Calculated properties

| crystal | symmetry | case | theory | remark | calculated E_g^dir [eV] | measured |
|---|---|---|---|---|---|---|
| rhombohedral B6P | R-3m | +1.2% biaxial strain in the (0001) plane | HSE06@PBE | - | 3.416 | - |
| GaN | - | - | LDA | - | 1.947 | band gap = 3.4 eV (wurtzite, at Γ) |
| SnPtS2Se2 | Pm | sheet, 2 layers | HSE06 | - | 1.813 | - |
| tetragonal LiPGeO4 | I-4 | on the lattice of LiBGeO4 | PBEsol | - | 2.457 | - |
| β-cristobalite SiO2 | I-42d | - | GW (G₀W₀@LDA) | - | 9.168 | SiO2 (P42/mnm): optical gap = 8.75 eV (single crystal, 290 K, optical absorption threshold) |
| wurtzite CdTe | P63mc | - | HSE06 | - | 1.636 | CdTe (P63mc): band gap = 1.47 eV (film, UV-Vis absorption) |
| Bi2Te3 | - | nanosheet, -1% biaxial strain in its plane | SCAN | - | 1.464 | - |
| trigonal Mg2CaN2 | P-3m1 | - | r2SCAN | - | 2.777 | band gap = 3.2 eV (trigonal P-3m1, powder, 300 K, diffuse reflectance) |
| Sr2ZnN2 | I4/mmm | - | GW (G₀W₀@PBE) | - | 1.679 | - |
| In2S3 | R-3c | - | HSEsol | - | 1.655 | In2S3 (β, I41/amd): smallest direct gap = 2.03 eV (300 K, optical) |
| T2-Al2MgC2 | - | - | HSE06@PBE | - | 3.924 | - |
| cubic HgF2 | - | at 3 GPa | r2SCAN | doubtful | 1.435 | - |